1. Ni<sub>2</sub>Au (No. 2): r2SCAN density 13.23 g/cm³, energy above competing phases 81 meV/atom, cohesive energy 4.16 eV/atom, states at Fermi level 0.65 per eV per atom
2. La<sub>2</sub>CuIn<sub>2</sub> (No. 12): r2SCAN calculated band gap 0.00 eV
3. Ca<sub>4</sub>MgZn<sub>2</sub> (No. 166): r2SCAN resistivity times mean free path along worst axis 27.1 ×10⁻¹⁶ Ω m²
4. Y<sub>2</sub>Mn<sub>2</sub>Cu<sub>15</sub> (No. 166): r2SCAN volume 13.7 Å³ per atom
5. largely disordered PtZr on top of a-Al<sub>2</sub>O<sub>3</sub>, with 4.5 O/nm² at the interface: r²SCAN with HSE06 band edges (remark: a learned potential made the glass; doubtful) hole barrier 4.188 eV
6. Sc2SbP (P63/mmc): HSE06 calculated band gap 0.00 eV
7. In2SnTe (I-42d), electrons: HSE06 with spin–orbit coupling highest power factor over relaxation time (with a coefficient of at least 100 microvolt per K, 600 K) 1.5 ×10¹⁰ W/(m K² s), highest power factor over relaxation time (with a coefficient of at least 100 microvolt per K, 900 K) 3.9 ×10¹⁰ W/(m K² s)
8. Hg<sub>3</sub>Zn<sub>3</sub>SSe<sub>5</sub> (No. 156), (0001) in-plane biaxial strain of +2.4%: MACE-MPA-0 (machine-learned potential) energy relative to the unstrained cell 7.954 meV/atom, mean in-plane stress, positive in tension 1.946 GPa
9. CdZn<sub>3</sub>Se<sub>4</sub> (No. 121), share: 16: PBE0 with 16% exact exchange band gap by PBE0 with 16% exact exchange 2.14 eV [measured: CdZn3Se4 (alloy, F-43m): band gap 2.46 eV (film, 15 K, photoluminescence)]
10. orthorhombic Ca<sub>2</sub>Sn, at a temperature of 600 K: r2SCAN cubic forces at classical thermal displacements percent of harmonic 26, four phonon percent of heat carrying phonons scattering 12, tunnelling percent of conductivity 21
11. Ta5N3 (C2/c): r2SCAN volume 12.6 Å³ per atom
12. P-3m1 MgAl2C2(0001) on P3121 Te(10-10): r²SCAN+rVV10 work of separation 0.531 J/m², shortest distance across 2.46 Å, interface dipole -0.676 eV